Calculated properties

Sc-Zn-Al compound Sc₃ZnAl₂ in P4/mmm, tetragonal, biaxial ε∥ = -3%, (110) plane; HSE; frequency of the lowest Γ-point optical mode (negative values denote imaginary frequencies) 130.1 cm^-1
calcium nickel gallium silicide (CaNiGaSi) in R3m, rhombohedral; r²SCAN; formation energy from the elements -0.5 eV atom⁻¹
indium gallium oxide (In₇GaO₁₂) in C2/c, monoclinic, silicon-on-gallium substitution, growth conditions giving the lowest defect formation energy; r2SCAN with HSE06 band edges; E_form (EF at midgap) -0.41 eV
iron silicide (FeSi₃) in P2₁/m, monoclinic; r²SCAN; imaginary part of the dielectric constant due to interband transitions at 0.5 eV 8.8; imaginary part of the dielectric constant due to interband transitions at 0.75 eV 11; imaginary part of the dielectric constant due to interband transitions at 1 eV 15; imaginary part of the dielectric constant due to interband transitions at 1.25 eV 17; imaginary part of the dielectric constant due to interband transitions at 1.5 eV 19; imaginary part of the dielectric constant due to interband transitions at 2 eV 20
K₃SbSe₃ in P2₁3, cubic; strained cells' stresses (r2SCAN+rVV10); P-wave modulus (AMSET input) 30 GPa
indium tin sulfide (InSn₄S₅) in I4/m, tetragonal; r²SCAN; formation energy from the elements -0.4 eV atom⁻¹
Ti-Nb-Ni compound TiNbNi in Fmmm, orthorhombic; GGA-PBEsol; mean density of states in a window of roughly ±0.2 eV centred on EF 1.037 states/eV per atom; shear modulus (VRH average) 55.37 GPa; E_VRH 150.8 GPa; Drude ħω_p (rms average over x, y and z) 3.047 eV; mean ρ0 × λ over crystal directions 12.84 10⁻¹⁶ Ω m²; Poisson's ratio (Voigt–Reuss–Hill average) 0.361
bismuth magnesium iron oxide (BiMgFe₂O₆) in R3, rhombohedral; r2SCAN+U; magnetization 0.097 T; spin polarization at the Fermi level 45 %
BaHoFe4O7 in P1; r2SCAN+U; valence band edge splitting ΔEv between spin channels 0.23 eV; width of the fully spin-polarized energy window above the CBM 0.43 eV
GdYO2Te in I4mm; r²SCAN; energy above the convex hull 1 meV atom⁻¹; crystal binding energy relative to isolated atoms 6.44 eV atom⁻¹; calculated density 6.91 g/cm³; formation energy per atom including spin-orbit coupling -3.217 eV atom⁻¹
iron selenide (Fe₃Se₄) in Fd3̄m, cubic; optB86b-vdW (remark: not the ground state; doubtful: the result may owe much to the strain of another method's geometry); magnetization M 0.9 Bohr magnetons per atom; vs measured: Fe3Se4 (C2/m): saturation moment per atom = 0.09857 μB (experimental value quoted from Adachi 1961)
Ni-Zn-Ga compound Ni₂ZnGa in P4/mmm, tetragonal; r²SCAN; n(Ga 4p) per atom summed over filled states 2.6; occupied Ga 4p band centre relative to EF -4.67 eV
Ta-Rh compound TaRh in P4/mmm, tetragonal; rMS-RPBEl; mean density of states in a window of roughly ±0.2 eV centred on EF 0.742 states/eV per atom; mean Fermi velocity ⟨vF⟩ 6.284 10⁵ m/s
silver magnesium selenide (AgMgSe₂) in P4/mmm, tetragonal; r²SCAN; G-modulus 34.3 GPa; Young modulus 89.0 GPa; Poisson's ratio (μ) 0.30; calculated density 5.86 g/cm³; bulk modulus B 73.1 GPa; Ranganathan–Ostoja-Starzewski anisotropy index 0.41
film of Sn (110) on CuGaS₂ (110); r2SCAN+rVV10 with HSE06 band edges (remark: this method failed a lab check: a barrier's change between two metals on one substrate); n-type SBH 1.19 eV; p-type SBH 0.994 eV
C₁₂H₁₆I₃KMnO₁₅ in P1, triclinic; r2SCAN+U+rVV10; C24 -4.2 GPa; C25 3.6 GPa; C26 -3.6 GPa; C34 -5.4 GPa; C35 6.6 GPa; C36 -2.6 GPa